LiYAg2P2 (space group P-3m1) by r2SCAN+rVV10 → highest hole effective mass in any crystal direction 0.765 m_e, energy separation between the highest and second-highest valence bands at the VBM k-point 0.00 eV, limited DOS effective mass of electrons 0.78 m_e
Tl$_3$(OH)$_2$Cl (space group C2/m, no. 12) by DFT (r2SCAN) → ion-clamped dielectric constant (r²SCAN) 5.70
UTi2O6 (space group C2/m) by r2SCAN+rVV10 → mass per unit volume 6.40 g cm⁻³, formation energy ΔE$_{cp}$ relative to the most competing phases -3 meV atom⁻¹, crystal binding energy relative to isolated atoms 7.15 eV/atom; vs expt.: density = 6.36 g/cm³ (brannerite, single crystal, X-ray density)
perovskite CsCdF3 by GW (G0W0@PBE) → calculated min. direct gap 7.435 eV
LiSb$_3$O$_8$ (space group C2/m, no. 12) by DFT (LDA) → mass per unit volume 6.21 g cm⁻³
Ni$_3$Se$_2$S (space group Cmcm, no. 63) by r2SCAN linear response, mean field → linear-response MFA antiferromagnetic transition temperature T_N 735 K
PbBiVO$_5$ (space group C2/m, no. 12) by r2SCAN+rVV10 → mean atomic volume 15 Å^3/atom
CsCl-type CoGa by DFT (LDA) → mean atomic volume 11 Å^3/atom; vs expt.: volume = 11.92 Å³/atom (diffraction)
GaN, at 9 GPa by DFT (PBEsol) → cell parameter a 3.137 Å, c-axis length 5.113 Å, mass per unit volume 6.380 g cm⁻³, average nearest-neighbor distance 1.918 Å, shortest N–X distance (X in the first shell) 1.918 Å, longest N bond length in the first coordination shell 1.925 Å; vs expt.: GaN (P63mc) at ambient pressure: density = 6.15 g/cm³ (298 K); GaN (wurtzite, P63mc) at ambient pressure: a = 3.188, c = 5.183 Å
LuNi$_4$In (space group F$\bar{4}$3m, no. 216) by DFT (r2SCAN) → modulus of elasticity in shear 65 GPa, Young's modulus E 172 GPa
Nb$_2$Pt (space group Cmmm, no. 65) by DFT (r2SCAN) → current spin polarization (I$_{maj}$ − I$_{min}$)/(I$_{maj}$ + I$_{min}$) 0.0 %, lowest Drude plasma frequency in any crystal direction 2.03 eV, maximum directional plasma frequency ω$_p$,max 4.36 eV, ρλ product 15.9 10⁻¹⁶ Ω m², best-axis resistivity scaling figure of merit ρ$_0$ × λ 10.0 10⁻¹⁶ Ω m², worst-axis ρλ product 33.7 10⁻¹⁶ Ω m²
BeHI (space group P2$_1$/c, no. 14) by r2SCAN+rVV10 → highest value of the Brillouin figure n⁷p²/(ρv) 1368 10⁻⁹ m² s/kg, orientation-averaged dn/dp 82.93 10⁻³ per GPa, maximum stress-optic coefficient 49.27 per TPa, maximum acousto-optic figure of merit M$_2$ for longitudinal waves 238.18 10⁻¹⁵ s³/kg